Ag2HgGeS4 (space group I-4, no. 82); hybrid DFT (HSE06); CBM effective mass: 0.16 m₀
triclinic FeVO4; r2SCAN+U; max. atomic moment: 3.99 μB; Js: 0.00 T; energy advantage of parallel spin alignment over the best alternative arrangement: -10 meV per magnetic atom [experimental value: ordered moment = 4.51 μB (for Fe, the largest of three sites, along the ellipse's major axis, at 2 K, by neutron diffraction)]
CaLa12Ni6 (space group Im-3, no. 204); DFT (r2SCAN); average volume per atom: 29.6 Å3/atom
KSn2VBr8 (space group P-1, no. 2); r2SCAN+U+rVV10; dNN(V–Br): 2.52 Å; dNN(Sn–Br): 2.75 Å; dNN(K–Br): 3.26 Å
Be2SnGeP4 (space group I-4), Sb on Sn's site; r2SCAN with HSE06 band edges (remark: further charges may be stable); charge-state transition level (+/0) referenced to the VBM: 1.28 eV; charge-state transition level (+/0) under the CBM: 0.35 eV
Y2Zn16Al (space group R3m, no. 160); DFT (r2SCAN); imaginary part of the interband dielectric function at 0.5 eV: 60; imaginary part of the interband dielectric function at 0.75 eV: 56; imaginary part of the interband dielectric function at 1 eV: 47; imaginary part of the interband dielectric function at 1.25 eV: 33; imaginary part of the interband dielectric function at 1.5 eV: 34; imaginary part of the interband dielectric function at 2 eV: 34
Nb4AlSiC2 (space group P-6m2), Ge substituting for Si, 1 in 4; DFT (r2SCAN); density of states N(E) averaged over approximately EF ± 0.4 eV: 0.370 states/eV per atom
V2CSb (space group P6_3/mmc, no. 194); DFT (r2SCAN); imaginary part of the interband dielectric function at 3 eV: 13; imaginary part of the interband dielectric function at 5 eV: 14